DFT results

Within DFT-PBEsol, Ca1 Cu1 Ni1 Si2 (I-4m2) is found to have a bulk modulus B0 of 111 GPa.
Se2S (C2) was studied in r2SCAN+rVV10, where its bulk modulus B0 equals 19 GPa.
Co1 Fe5 Mn2 (Imm2) was studied in MACE-MPA-0 (machine-learned potential), where its bulk modulus B0 equals 111 GPa.
Within r2SCAN+U, Fe9 O24 Ti7 (P1) is found to have a bulk modulus B0 of 189 GPa.
Within r2SCAN+rVV10, Ba5 Bi1 O2 Sb1 (P4/mmm) is found to have a bulk modulus B0 of 41 GPa.
Within PET-OMAD-S (machine-learned potential), TiCuAl4 (P3m1) is found to have a bulk modulus B0 of 89 GPa.
Within PET-OMat-S (machine-learned potential), Zr3PtGa5 (P-62m) is found to have a bulk modulus B0 of 114 GPa.
Sr2CoReO6 (P21/c) was studied in r2SCAN+U, where its bulk modulus B0 equals 148 GPa.
Within DFT-r2SCAN, Ca1 K2 O6 P2 (C2/m) is found to have a bulk modulus B0 of 63 GPa.
alpha-NaVO3 was studied in r2SCAN+rVV10, where its bulk modulus B0 equals 37 GPa.
Co3 F14 Na5 (P2_1/c) was studied in r2SCAN+U, where its bulk modulus B0 equals 45 GPa.
Ca3 Lu4 O9 (R3) was studied in DFT-r2SCAN, where its bulk modulus B0 equals 134 GPa.
Within r2SCAN+U, Bi2 Ni1 O6 Pd1 (P2_1/c) is found to have a bulk modulus B0 of 111 GPa.
Within DFT-r2SCAN, Ag1 Be2 Ga1 S4 (I-42m) is found to have a bulk modulus B0 of 84 GPa.
Co16 Ge7 Nb6 (Fm-3m) was studied in DFT-r2SCAN, where its bulk modulus B0 equals 208 GPa.
Ag1 Ti1 (Pm-3m) was studied in DFT-HSE06, where its bulk modulus B0 equals 103 GPa.
La2 O4 Se1 Te1 Y2 (Amm2) was studied in DFT-PBEsol, where its bulk modulus B0 equals 80 GPa.
As1 In3 P1 Sb1 (Pm) was studied in PET-MAD-S 1.6+D3(BJ) (machine-learned potential), where its bulk modulus B0 equals 55 GPa.
Ag1 Al2 Ca1 Zn2 (P-3m1) was studied in DFT-r2SCAN, where its bulk modulus B0 equals 63 GPa.
Within DFT-r2SCAN, Ga1 Hf1 Ta1 (Fmmm) is found to have a bulk modulus B0 of 164 GPa.
ordered Hf0.5Ti0.5O2 (P1) was studied in DFT-r2SCAN, where its bulk modulus B0 equals 188 GPa. Experimentally, Hf0.5Ti0.5O2 (columbite-type (alpha-PbO2), disordered cations, Pbcn) has a bulk modulus of 147 GPa (ceramic, 300 K, high-pressure x-ray diffraction).
Within DFT-r2SCAN, Bi1 Nb1 O6 Zr1 (P-31c) is found to have a bulk modulus B0 of 145 GPa.
Cd3 H12 Ir2 (P1) was studied in DFT-r2SCAN, where its bulk modulus B0 equals 36 GPa.
sillenite Bi12SiO20 was studied in vdW-DF2, where its bulk modulus B0 equals 50 GPa. In the lab, Bi12SiO20 (I23) shows a bulk modulus of 63 GPa (powder, synchrotron X-ray diffraction under pressure).
Within DFT-r2SCAN, As1 In1 O3 (R3m) is found to have a bulk modulus B0 of 89 GPa.
La2 Mg1 Ni9 (R3m) was studied in DFT-r2SCAN, where its bulk modulus B0 equals 129 GPa.
H1 I1 O1 Pb1 (Pnma) was studied in DFT-r2SCAN, where its bulk modulus B0 equals 25 GPa.
Within MACE-MPA-0 (machine-learned potential), Nb1 Ni1 Si1 (P-62m) is found to have a bulk modulus B0 of 210 GPa.
ordered RbBr0.5Cl2.5 (P2_1/m) was studied in r2SCAN+rVV10, where its bulk modulus B0 equals 15 GPa.
Within DFT-r2SCAN, As1 K1 Li2 (Pmmn) is found to have a bulk modulus B0 of 22 GPa.
Within DFT-PBEsol, Co1 Ge2 Hf1 (P4/nmm) is found to have a bulk modulus B0 of 145 GPa.
Ca2ScPt7As3 (I-4m2) was studied in DFT-r2SCAN, where its bulk modulus B0 equals 143 GPa.